Compound & Symmetry & Theory & Remark & Result & experimental value \\
\hline
InNi3 & Pm-3m & PBEsol+DMFT & - & electronic specific heat coefficient 26.688 mJ/(mol K²) & InNi3 (P63/mmc): Sommerfeld coefficient 51.6 mJ/(mol K²) (with the phonons' share taken from Ni₃Sn, at a low temperature, from the heat capacity, on a sintered polycrystal) \\
Pd4PtAu5 & P-1 & r2SCAN meta-GGA & - & energy above hull (E_hull) 30 meV/atom; E_coh 3.99 eV per atom; DOS at the Fermi level 0.61 per eV per atom; γ_bare 14.3 mJ/(mol K²); density ρ 16.46 g/cm3; E_form (SOC) -0.079 eV per atom & - \\
TiSiO4 & Cmcm & a learned potential, harmonic, on a structure that the potential relaxed and DFT didn't & - & upper-to-lower edge frequency ratio of the lowest phonon band gap (machine-learning potential, 1 if no gap) 1.12; EZP (ML potential) 90.9 meV/atom; S_vib (298 K, MLIP) 82.2 J/(mol K) & - \\
BaAg4F12 & Im-3m & r2SCAN meta-GGA & - & energy above hull (E_hull) 32 meV/atom; E_coh 3.19 eV per atom; DOS at the Fermi level 0.33 per eV per atom; γ_bare 13.4 mJ/(mol K²); density ρ 4.47 g/cm3 & - \\
TaMoN & P4/nmm & PBEsol+DMFT & - & electronic specific heat coefficient 1.794 mJ/(mol K²) & - \\
Sr5P8 & C2/m & r2SCAN+rVV10 & - & S_vib(50 K) 40 J/(mol K); S_vib(100 K) 129 J/(mol K); S_vib(200 K) 283 J/(mol K); S_vib(298 K) 395 J/(mol K); S_vib(600 K) 610 J/(mol K); S_vib(1000 K) 772 J/(mol K) & - \\
non-crystalline HfSiZrON (27.7 at.% Hf, 7.3 at.% Si, 3.5 at.% Zr, 30.8 at.% O and 30.8 at.% N) & - & r2SCAN+rVV10 & a learned potential made the glass & vibrational entropy at 300 K 2.29 k_B per atom; zero-point vibrational energy (ZPVE) 75.3 meV/atom & - \\
Al3GaInN5 & Imm2 & r2SCAN meta-GGA & - & minimum optical phonon frequency ω_min at the Γ point (imaginary modes negative) 109.4 cm⁻¹; average linear CTE at 300 K 2.984 ppm/°C; Gruneisen gamma at 300 K 0.728; constant-pressure heat capacity at 300 K 164.9 J/(mol K); third-law entropy at 298.15 K 141.5 J/(mol K) & - \\